Calculated properties

Compound & Symmetry & Case & experiment & Method & Remark & Result \\
\hline
B$_{4}$MoTi & P6/mmm, No. 191 & - & - & DFT-PBEsol & - & density of states within about 0.4 eV of the Fermi energy 0.345 states/eV per atom \\
AcFS & P4/nmm, No. 129 & native Ac interstitial, in the growth that favours it most & - & r2SCAN with HSE06 band edges & further charges may be stable & energy of formation for net charge +3 with the electron chemical potential at the VBM -1.74 eV; energy of formation for net charge +2 with the electron chemical potential at the VBM 0.85 eV \\
barium lutetium tantalate (Ba$_{2}$LuTaO$_{6}$) & Fm$\bar{3}$m, No. 225 & - & - & DFT-r2SCAN & - & average volume per atom 15 Å³ per atom \\
Cr$_{3}$GeN & Cmcm, No. 63 & - & - & DFT-r2SCAN & - & Ge-site V$_{zz}$ 9.17 ×10²¹ V/m²; asymmetry parameter of the electric field gradient at Ge 0.31; Ge NQCC (absolute value) 43.5 MHz; highest nuclear quadrupole resonance frequency of germanium 7.19 MHz; N-site V$_{zz}$ -1.19 ×10²¹ V/m²; asymmetry parameter of the electric field gradient at N 0.03 \\
IrNbTi$_{2}$ & P4$_{2}$/mmc, No. 131 & - & - & DFT-r2SCAN & - & size of the spin moment per titanium atom with spin-orbit interaction included 0.34 μ_B \\
Cd$_{2}$MgSSe$_{2}$ & Cmc2$_{1}$, No. 36 & p-type carriers & - & r2SCAN with spin–orbit coupling & - & Seebeck coefficient at 300 K and a carrier concentration of 1e+18 cm⁻³ 551 μV/K; Seebeck coefficient at 300 K and a carrier concentration of 1e+19 cm⁻³ 356 μV/K; Seebeck coefficient at 300 K and a carrier concentration of 1e+20 cm⁻³ 181 μV/K; Seebeck coefficient at 300 K and a carrier concentration of 1e+21 cm⁻³ 57 μV/K \\
Cl$_{5}$Fr$_{2}$STa & I4mm, No. 107 & - & - & r2SCAN+rVV10 & - & S-site V$_{zz}$ -5.90 ×10²¹ V/m²; asymmetry parameter of the electric field gradient at S 0.00; S NQCC (absolute value) 9.89 MHz; highest nuclear quadrupole resonance frequency of sulfur 4.95 MHz \\
KEuPO4 & Pnma & - & volume 14.10 Å³/atom (diffraction) & DFT-r2SCAN & - & average volume per atom 14 Å³ per atom \\
thallium arsenic selenide (Tl$_{3}$AsSe$_{3}$) & R3m, No. 160 & - & C11 33.9 GPa (acoustic velocity) & DFT-PBE & - & effective isotropic shear modulus μ 2.68 GPa; Young's modulus (isotropic average) 7.50 GPa; orientation-averaged Poisson's ratio 0.399; elastic modulus C$_{11}$ 16.3 GPa; elastic modulus C$_{12}$ 10.5 GPa; elastic modulus C$_{13}$ 10.5 GPa \\
Ca$_{2}$NSbZn & P4/mmm, No. 123 & p-type carriers & - & r2SCAN with spin–orbit coupling & The undoped crystal's own electrons and holes change the coefficient by 10 μV/K or more up to 10²¹ per cm³ at 300 K, up to 10²¹ at 600 K and up to 10²¹ at 900 K, and the second set's often at heavier doping and lower temperature too. Those values hang on the overlap, and on giving electrons and holes the same relaxation time. r2SCAN can close a real gap. HSE06 gives these bands no gap & Seebeck coefficient at 600 K and a carrier concentration of 1e+18 cm⁻³ 24 μV/K; Seebeck coefficient at 600 K and a carrier concentration of 1e+19 cm⁻³ 24 μV/K; Seebeck coefficient at 600 K and a carrier concentration of 1e+20 cm⁻³ 26 μV/K; Seebeck coefficient at 600 K and a carrier concentration of 1e+21 cm⁻³ 24 μV/K \\
BiSb3Te6 & R-3m & holes & - & HSE06 with spin–orbit coupling & - & highest power factor normalised by the relaxation time at 300 K 20 ×10¹⁰ W/(m K² s); highest power factor normalised by the relaxation time at 600 K 39 ×10¹⁰ W/(m K² s); highest power factor normalised by the relaxation time at 900 K 51 ×10¹⁰ W/(m K² s) \\
NbW$_{9}$ & P$\bar{1}$, No. 2 & (01$\bar{1}$)-oriented surface & - & DFT-r2SCAN & - & electron work function 4.0 eV \\